Computed values

[r²SCAN] V2RuC in #166 (remark: metallic, and in good metals electrons carry most of the heat): bulk-to-shear modulus ratio = 2.17, speed of sound (longitudinal) = 7.48 km s⁻¹, shear wave velocity = 3.99 km s⁻¹, mean sound speed = 4.46 km s⁻¹, TD = 592 K, theoretical minimum κL = 1.7 W/m-K
[r²SCAN] Cs3KTe2O8 in #164: bulk-to-shear modulus ratio = 1.87, speed of sound (longitudinal) = 3.01 km s⁻¹, shear wave velocity = 1.68 km s⁻¹, mean sound speed = 1.87 km s⁻¹, TD = 198 K, theoretical minimum κL = 0.45 W/m-K
[r2SCAN+rVV10] La3MgAlTe7 in P63: bulk-to-shear modulus ratio = 2.16, speed of sound (longitudinal) = 3.31 km s⁻¹, shear wave velocity = 1.77 km s⁻¹, mean sound speed = 1.98 km s⁻¹, TD = 186 K, theoretical minimum κL = 0.38 W/m-K
[r²SCAN] Mg2ScCr3S8 in #166: bulk-to-shear modulus ratio = 2.56, speed of sound (longitudinal) = 6.42 km s⁻¹, shear wave velocity = 3.26 km s⁻¹, mean sound speed = 3.65 km s⁻¹, TD = 404 K, theoretical minimum κL = 0.99 W/m-K
[r²SCAN] KCd4V3O12 in #9: bulk-to-shear modulus ratio = 3.98, speed of sound (longitudinal) = 5.00 km s⁻¹, shear wave velocity = 2.17 km s⁻¹, mean sound speed = 2.45 km s⁻¹, TD = 303 K, theoretical minimum κL = 0.90 W/m-K
[r²SCAN] YCo3Cu2 in #191 (remark: metallic, and in good metals electrons carry most of the heat): bulk-to-shear modulus ratio = 2.28, speed of sound (longitudinal) = 5.12 km s⁻¹, shear wave velocity = 2.69 km s⁻¹, mean sound speed = 3.01 km s⁻¹, TD = 371 K, theoretical minimum κL = 1.0 W/m-K
[r²SCAN] Cs2PtC2 in #164: bulk-to-shear modulus ratio = 2.41, speed of sound (longitudinal) = 3.25 km s⁻¹, shear wave velocity = 1.68 km s⁻¹, mean sound speed = 1.88 km s⁻¹, TD = 182 K, theoretical minimum κL = 0.39 W/m-K
[r²SCAN] Ti3RhIrIn3 in #174 (remark: metallic, and in good metals electrons carry most of the heat): bulk-to-shear modulus ratio = 2.06, speed of sound (longitudinal) = 5.04 km s⁻¹, shear wave velocity = 2.74 km s⁻¹, mean sound speed = 3.05 km s⁻¹, TD = 349 K, theoretical minimum κL = 0.86 W/m-K
[r2SCAN+rVV10] C24H28Co2 in #2: bulk-to-shear modulus ratio = 1.69, speed of sound (longitudinal) = 3.55 km s⁻¹, shear wave velocity = 2.04 km s⁻¹, mean sound speed = 2.27 km s⁻¹, TD = 329 K, theoretical minimum κL = 1.0 W/m-K
[r²SCAN] Hg2V2O7 in #62: bulk-to-shear modulus ratio = 3.06, speed of sound (longitudinal) = 4.56 km s⁻¹, shear wave velocity = 2.18 km s⁻¹, mean sound speed = 2.45 km s⁻¹, TD = 312 K, theoretical minimum κL = 0.91 W/m-K
[r²SCAN] UPtGe in #44 (remark: metallic, and in good metals electrons carry most of the heat): bulk-to-shear modulus ratio = 2.33, speed of sound (longitudinal) = 3.69 km s⁻¹, shear wave velocity = 1.93 km s⁻¹, mean sound speed = 2.15 km s⁻¹, TD = 236 K, theoretical minimum κL = 0.57 W/m-K
[r²SCAN] pyrochlore In2Ir2O7: bulk-to-shear modulus ratio = 2.45, speed of sound (longitudinal) = 5.90 km s⁻¹, shear wave velocity = 3.03 km s⁻¹, mean sound speed = 3.40 km s⁻¹, TD = 450 K, theoretical minimum κL = 1.3 W/m-K
[r2SCAN+rVV10] Mg2In2Se4S in #164: bulk-to-shear modulus ratio = 2.22, speed of sound (longitudinal) = 3.63 km s⁻¹, shear wave velocity = 1.93 km s⁻¹, mean sound speed = 2.15 km s⁻¹, TD = 220 K, theoretical minimum κL = 0.49 W/m-K
[r²SCAN] CuMgScS3 in #11: bulk-to-shear modulus ratio = 3.35, speed of sound (longitudinal) = 5.35 km s⁻¹, shear wave velocity = 2.47 km s⁻¹, mean sound speed = 2.79 km s⁻¹, TD = 317 K, theoretical minimum κL = 0.84 W/m-K
[r²SCAN] Sr2MgPd4Si3 in #115 (remark: metallic, and in good metals electrons carry most of the heat): bulk-to-shear modulus ratio = 3.05, speed of sound (longitudinal) = 4.71 km s⁻¹, shear wave velocity = 2.25 km s⁻¹, mean sound speed = 2.53 km s⁻¹, TD = 282 K, theoretical minimum κL = 0.72 W/m-K
[r²SCAN] calcium metagermanate in #148: bulk-to-shear modulus ratio = 2.24, speed of sound (longitudinal) = 7.42 km s⁻¹, shear wave velocity = 3.92 km s⁻¹, mean sound speed = 4.39 km s⁻¹, TD = 577 K, theoretical minimum κL = 1.7 W/m-K; vs expt.: CaGeO3 (cubic): longitudinal speed of sound 8.15 km/s (polycrystal, sample density 4.87 g/cm3); CaGeO3 (perovskite, Pnma): transverse speed of sound 4.59 km/s
[r²SCAN] Sc2ZrRh in P4/mmm (remark: metallic, and in good metals electrons carry most of the heat): bulk-to-shear modulus ratio = 2.79, speed of sound (longitudinal) = 4.93 km s⁻¹, shear wave velocity = 2.43 km s⁻¹, mean sound speed = 2.73 km s⁻¹, TD = 298 K, theoretical minimum κL = 0.74 W/m-K
[r²SCAN] Ti8CoNi3 in #123 (remark: metallic, and in good metals electrons carry most of the heat): bulk-to-shear modulus ratio = 2.18, speed of sound (longitudinal) = 6.37 km s⁻¹, shear wave velocity = 3.40 km s⁻¹, mean sound speed = 3.80 km s⁻¹, TD = 465 K, theoretical minimum κL = 1.2 W/m-K
[r²SCAN] ZrCoNiIn in #216 (remark: metallic, and in good metals electrons carry most of the heat): bulk-to-shear modulus ratio = 1.81, speed of sound (longitudinal) = 5.43 km s⁻¹, shear wave velocity = 3.07 km s⁻¹, mean sound speed = 3.41 km s⁻¹, TD = 406 K, theoretical minimum κL = 1.0 W/m-K
[r2SCAN+rVV10] Cs3RhCl6 in #12: bulk-to-shear modulus ratio = 3.56, speed of sound (longitudinal) = 2.77 km s⁻¹, shear wave velocity = 1.25 km s⁻¹, mean sound speed = 1.41 km s⁻¹, TD = 131 K, theoretical minimum κL = 0.29 W/m-K
[r²SCAN] La4Co3Al16 in #123 (remark: metallic, and in good metals electrons carry most of the heat): bulk-to-shear modulus ratio = 1.31, speed of sound (longitudinal) = 6.24 km s⁻¹, shear wave velocity = 3.84 km s⁻¹, mean sound speed = 4.24 km s⁻¹, TD = 473 K, theoretical minimum κL = 1.1 W/m-K
[r²SCAN] MgCu5Al7 in Imm2 (remark: metallic, and in good metals electrons carry most of the heat): bulk-to-shear modulus ratio = 1.94, speed of sound (longitudinal) = 6.35 km s⁻¹, shear wave velocity = 3.51 km s⁻¹, mean sound speed = 3.91 km s⁻¹, TD = 480 K, theoretical minimum κL = 1.3 W/m-K
[r²SCAN] ScCoSb in #189 (remark: metallic, and in good metals electrons carry most of the heat): bulk-to-shear modulus ratio = 1.98, speed of sound (longitudinal) = 5.02 km s⁻¹, shear wave velocity = 2.76 km s⁻¹, mean sound speed = 3.08 km s⁻¹, TD = 350 K, theoretical minimum κL = 0.86 W/m-K
[r²SCAN] Cd2OS in #156: bulk-to-shear modulus ratio = 5.03, speed of sound (longitudinal) = 4.14 km s⁻¹, shear wave velocity = 1.64 km s⁻¹, mean sound speed = 1.86 km s⁻¹, TD = 202 K, theoretical minimum κL = 0.55 W/m-K
[r²SCAN] La2Au3Si in #25 (remark: metallic, and in good metals electrons carry most of the heat): bulk-to-shear modulus ratio = 3.75, speed of sound (longitudinal) = 3.29 km s⁻¹, shear wave velocity = 1.46 km s⁻¹, mean sound speed = 1.65 km s⁻¹, TD = 170 K, theoretical minimum κL = 0.42 W/m-K
[r2SCAN+U] Ca2Mn2O5 in #55: bulk-to-shear modulus ratio = 1.68, speed of sound (longitudinal) = 7.10 km s⁻¹, shear wave velocity = 4.09 km s⁻¹, mean sound speed = 4.54 km s⁻¹, TD = 600 K, theoretical minimum κL = 1.7 W/m-K
[r²SCAN] Y6Cu5Ag in #65 (remark: metallic, and in good metals electrons carry most of the heat): bulk-to-shear modulus ratio = 2.05, speed of sound (longitudinal) = 4.44 km s⁻¹, shear wave velocity = 2.41 km s⁻¹, mean sound speed = 2.69 km s⁻¹, TD = 289 K, theoretical minimum κL = 0.67 W/m-K
[r²SCAN] rock-salt calcium sulphide in #225: bulk-to-shear modulus ratio = 1.42, speed of sound (longitudinal) = 6.78 km s⁻¹, shear wave velocity = 4.09 km s⁻¹, mean sound speed = 4.52 km s⁻¹, TD = 472 K, theoretical minimum κL = 1.0 W/m-K
[r²SCAN] yttrium aluminum garnet (Y3Al5O12): bulk-to-shear modulus ratio = 1.65, speed of sound (longitudinal) = 8.62 km s⁻¹, shear wave velocity = 4.99 km s⁻¹, mean sound speed = 5.54 km s⁻¹, TD = 745 K, theoretical minimum κL = 2.1 W/m-K; vs expt.: longitudinal speed of sound 8.6 km/s (Voigt-Reuss-Hill average of measured elastic constants), transverse speed of sound 5.03 km/s (garnet, single crystal), Debye temperature 747 K (garnet, from elastic constants)
[r²SCAN] SrNiPdGe2 in I-4m2 (remark: metallic, and in good metals electrons carry most of the heat): bulk-to-shear modulus ratio = 2.14, speed of sound (longitudinal) = 4.31 km s⁻¹, shear wave velocity = 2.31 km s⁻¹, mean sound speed = 2.58 km s⁻¹, TD = 288 K, theoretical minimum κL = 0.70 W/m-K
[r²SCAN] Y2MnZnC in #123 (remark: metallic, and in good metals electrons carry most of the heat): bulk-to-shear modulus ratio = 1.39, speed of sound (longitudinal) = 5.65 km s⁻¹, shear wave velocity = 3.42 km s⁻¹, mean sound speed = 3.78 km s⁻¹, TD = 421 K, theoretical minimum κL = 0.97 W/m-K
[r²SCAN] Ca8Pt2Ag in Cm (remark: metallic, and in good metals electrons carry most of the heat): bulk-to-shear modulus ratio = 2.75, speed of sound (longitudinal) = 3.23 km s⁻¹, shear wave velocity = 1.60 km s⁻¹, mean sound speed = 1.79 km s⁻¹, TD = 170 K, theoretical minimum κL = 0.36 W/m-K